ZnHfN2 (P3m1) was studied in DFT-HSE06, where its lattice thermal conductivity along a at 300 K by the Boltzmann equation in HSE06 equals 10.59 W/(m K), its lattice thermal conductivity along b at 300 K by the Boltzmann equation in HSE06 equals 10.59 W/(m K), its lattice thermal conductivity along c at 300 K by the Boltzmann equation in HSE06 equals 9.08 W/(m K), its free path beyond which half of the heat is carried at 300 K by the Boltzmann equation in HSE06 equals 40.3 nm, its mean lattice thermal conductivity with one isotope of each element at 300 K by the Boltzmann equation in HSE06 equals 10.23 W/(m K) and its share of the heat-carrying phonons' scattering that is by four-phonon collisions at 300 K by the Boltzmann equation in HSE06 equals 8.3 %.
alpha-PbO2-type germania was studied in DFT-HSE06, where its lattice thermal conductivity along a at 300 K by the Boltzmann equation in HSE06 equals 29.41 W/(m K), its lattice thermal conductivity along b at 300 K by the Boltzmann equation in HSE06 equals 24.71 W/(m K), its lattice thermal conductivity along c at 300 K by the Boltzmann equation in HSE06 equals 30.63 W/(m K), its free path beyond which half of the heat is carried at 300 K by the Boltzmann equation in HSE06 equals 73.3 nm, its mean lattice thermal conductivity with one isotope of each element at 300 K by the Boltzmann equation in HSE06 equals 29.31 W/(m K) and its share of the heat-carrying phonons' scattering that is by four-phonon collisions at 300 K by the Boltzmann equation in HSE06 equals 2.0 %. Experiment gives GeO2 (P42/mnm) a thermal conductivity of 52.9 W/(m K) (film, 1100 nm, along c, 300 K, time-domain thermoreflectance).
Within DFT-HSE06, brownmillerite-type dicalcium aluminate is found to have a lattice thermal conductivity along a at 300 K by the Boltzmann equation in HSE06 of 4.48 W/(m K), a lattice thermal conductivity along b at 300 K by the Boltzmann equation in HSE06 of 5.27 W/(m K), a lattice thermal conductivity along c at 300 K by the Boltzmann equation in HSE06 of 6.00 W/(m K), a free path beyond which half of the heat is carried at 300 K by the Boltzmann equation in HSE06 of 30.3 nm, a mean lattice thermal conductivity with one isotope of each element at 300 K by the Boltzmann equation in HSE06 of 5.26 W/(m K) and a share of the heat-carrying phonons' scattering that is by four-phonon collisions at 300 K by the Boltzmann equation in HSE06 of 10.3 %.
Mg4V2O9 (P-3c1) was studied in DFT-HSE06, where its lattice thermal conductivity along a at 300 K by the Boltzmann equation in HSE06 equals 4.56 W/(m K), its lattice thermal conductivity along b at 300 K by the Boltzmann equation in HSE06 equals 4.56 W/(m K), its lattice thermal conductivity along c at 300 K by the Boltzmann equation in HSE06 equals 5.42 W/(m K), its free path beyond which half of the heat is carried at 300 K by the Boltzmann equation in HSE06 equals 22.4 nm, its mean lattice thermal conductivity with one isotope of each element at 300 K by the Boltzmann equation in HSE06 equals 4.87 W/(m K) and its share of the heat-carrying phonons' scattering that is by four-phonon collisions at 300 K by the Boltzmann equation in HSE06 equals 13.1 %.
Within DFT-HSE06, PbFCl-type lanthanum fluorosulfide is found to have a lattice thermal conductivity along a at 300 K by the Boltzmann equation in HSE06 of 4.18 W/(m K), a lattice thermal conductivity along b at 300 K by the Boltzmann equation in HSE06 of 4.18 W/(m K), a lattice thermal conductivity along c at 300 K by the Boltzmann equation in HSE06 of 3.94 W/(m K), a free path beyond which half of the heat is carried at 300 K by the Boltzmann equation in HSE06 of 15.8 nm, a mean lattice thermal conductivity with one isotope of each element at 300 K by the Boltzmann equation in HSE06 of 4.11 W/(m K) and a share of the heat-carrying phonons' scattering that is by four-phonon collisions at 300 K by the Boltzmann equation in HSE06 of 5.7 %.
distrontium cuprate (Immm) was studied in DFT-HSE06 (remark: without scattering by spins), where its lattice thermal conductivity along a at 300 K by the Boltzmann equation in HSE06 equals 6.93 W/(m K), its lattice thermal conductivity along b at 300 K by the Boltzmann equation in HSE06 equals 9.60 W/(m K), its lattice thermal conductivity along c at 300 K by the Boltzmann equation in HSE06 equals 8.22 W/(m K), its mean lattice thermal conductivity with one isotope of each element at 300 K by the Boltzmann equation in HSE06 equals 8.29 W/(m K) and its lattice thermal conductivity in its best direction at 300 K by the Boltzmann equation in HSE06 equals 9.60 W/(m K).
Within DFT-HSE06, Ba3MoN3 (P63/m) (remark: without scattering by electrons; metallic, and in good metals electrons carry most of the heat; the lattice part leaves out scattering by electrons, so may be too high) is found to have a lattice thermal conductivity along a at 300 K by the Boltzmann equation in HSE06 of 1.46 W/(m K), a lattice thermal conductivity along b at 300 K by the Boltzmann equation in HSE06 of 1.46 W/(m K), a lattice thermal conductivity along c at 300 K by the Boltzmann equation in HSE06 of 3.29 W/(m K), a mean lattice thermal conductivity with one isotope of each element at 300 K by the Boltzmann equation in HSE06 of 2.08 W/(m K) and a lattice thermal conductivity in its best direction at 300 K by the Boltzmann equation in HSE06 of 3.29 W/(m K).